Within r2SCAN+U, Pt₂NiO₆ (P3̄1m) is found to have an average volume of nickel atoms by Bader partitioning of 9.1 Å^3, an average volume of platinum atoms by Bader partitioning of 11.8 Å^3 and an average volume of oxygen atoms by Bader partitioning of 10.6 Å^3.

Within r2SCAN + spin-orbit coupling, Cr2Ni9Rh (P4/mmm) is found to have a magnetic polarization J (spin only) of 1.08 T.

CaZnOS (P63mc) (on the r2SCAN structure) was studied in evGW0, where its calculated smallest direct band-gap energy E_g,dir equals 4.80 eV. As measured, CaZnOS (P63mc) has a band gap of 3.7 eV (experimental value quoted from Sambrook et al. 2007).

P-3m1 TiSe2(0001) on P63/mmc GaS(0001) was studied in r2SCAN+rVV10 (remark: this method failed a lab check: work of separation), where its interface separation energy equals 0.292 J/m².

Mg3Au4Zn2 (C2/m) was studied in r²SCAN, where its mean Bader charge on magnesium atoms equals 1.60 e, its mean Bader charge on gold atoms equals -1.30 e and its mean Bader charge on zinc atoms equals 0.20 e.

C5H4CuN3O (Pnma) was studied in r2SCAN+rVV10, where its bulk modulus equals 21 GPa.

Within r²SCAN, the point defect Si_O in Si₂N₂O glass (mean across sites) (remark: the same calculation in HSE06 failed its lab check in oxides; a learned potential made the glass) is found to have a transition level ε(+2/+1) measured from the VBM of 0.99 eV, a transition level ε(+1/0) measured from the VBM of 1.28 eV, a transition level ε(0/-1) measured from the VBM of 2.68 eV, a transition level ε(-1/-2) measured from the VBM of 2.91 eV, a transition level ε(+2/0) measured from the VBM of 1.13 eV and a transition level ε(0/-2) measured from the VBM of 2.79 eV.

Within r²SCAN, MnNbZr (I4mm) is found to have an electronic DOS at the Fermi energy of 0.60 per eV per atom.

Within BEEF-vdW, Ir₄BaSi₄ (I4/m) is found to have a net magnetic moment μ of 0.00 μB/atom.

Within HSE, TlCu2(SeO3)2 (P-1) is found to have a max abs(m) in Cu atomic spheres of 0.39 μ_B.

Within r²SCAN, NbPa₃K₄O₁₂ (Im3̄m) is found to have a formation energy per atom of -3.19 eV per atom.

Within GGA-PBEsol, Ag₃RbTe₂ (P3̄m1) ((0001)-plane biaxial strain: +1.6%) (remark: without LO-TO splitting) is found to have a highest optical phonon frequency at Γ of 227 1/cm.

Within r2SCAN+rVV10, BaAg2SnSe2S2 (C2) is found to have a conduction-band effective mass along b of 0.21 mₑ, an electron mass parallel to the c-axis of 0.30 mₑ and an effective electron mass along a* of 0.46 mₑ.

Ni₄PdCo₂Pt (P4̄m2) was studied in GGA-PBEsol, where its mass density equals 11.70 g/cc, its mean NN distance equals 2.537 Å, its unit-cell edge length a equals 3.588 Å, its cell parameter along the c axis equals 7.214 Å and its average Pt-site bond length (12 nearest neighbors) equals 2.542 Å.

Within r²SCAN, FeNa₄H₆ (P4/mnc) is found to have an energy above hull (E_hull) of 27 meV atom⁻¹, an E_coh of 2.30 eV per atom and a mass density of 1.88 g/cc.

RuNiCeGe₂ (P4/nmm) was studied in r²SCAN, where its number of 4d electrons per ruthenium atom in filled states equals 7.4, its centre of gravity of the occupied Ru 4d states with respect to the Fermi energy equals -2.14 eV, its number of 4s electrons per germanium atom in filled states equals 1.3, its centre of gravity of the occupied Ge 4s states with respect to the Fermi energy equals -8.94 eV, its number of 4p electrons per germanium atom in filled states equals 2.8 and its centre of gravity of the occupied Ge 4p states with respect to the Fermi energy equals -3.22 eV.

Fe₃Sb₄O₆F₆ (R3m) was studied in r2SCAN+U, where its V_zz at the Fe nucleus equals 21.4 ×10²¹ V/m², its η of the EFG at Fe equals 0.11, its V_zz at the F nucleus equals 7.18 ×10²¹ V/m² and its η of the EFG at F equals 0.00.

RuIn3 (P42/mnm) (+2% biaxial strain in the (110) plane) was studied in r²SCAN, where its lowest zone-center optical phonon frequency (negative if imaginary) equals 45.81 1/cm.

cinnabar (mercury sulfide) (P3₂21) was studied in r2SCAN+rVV10 and r2SCAN, where its longitudinal piezoelectric e constant maximised over direction equals 0.28 C m⁻², its maximum d_33 over all directions equals 17.7 pC/N, its maximum shear piezoelectric response d_shear equals 40.1 pC/N, its absolute value of the hydrostatic piezoelectric charge coefficient equals 0.0 pC/N, its maximum longitudinal piezoelectric voltage coefficient equals 121 mV m/N and its highest electromechanical coupling constant K² (thickness mode) equals 1.4 %.

In₂Ca₃O₆ (Pmc2₁) was studied in r2SCANh, where its calculated E_gap equals 3.72 eV.

ZnTc₁₆Zr₄Sc₃ (P3m1) (spin-orbit: if heavy) was studied in anisotropic Eliashberg theory in r2SCAN, where its T_c (anisotropic Eliashberg, r2SCAN, any SOC correction included) equals 18.0 K.

PtFeZr₄ (I422) was studied in r²SCAN, where its absolute local spin moment on Fe including SOC equals 2.55 μ_B and its net spin magnetic moment including spin–orbit interaction equals 2.20 μB per formula unit.

Within HSEsol, CsCl-type cobalt aluminide ([001], [110] shear strain component = +1.5%) is found to have an electronic DOS in a window of about ±0.2 eV centered on the Fermi energy of 0.194 states/eV per atom, a mean magnitude of the group velocity on the Fermi surface of 3.730 10⁵ m/s, an elastic strain energy of 1.367 meV atom⁻¹ and a shear stress τ of 2.692 GPa.

The point defect Ga_Te⁰ in Ga₂MnS₃Te (P1) (35-atom supercell, referenced to the pure elements) was studied in MACE-MPA-0 (machine-learned potential), where its formation energy equals 1.58 eV.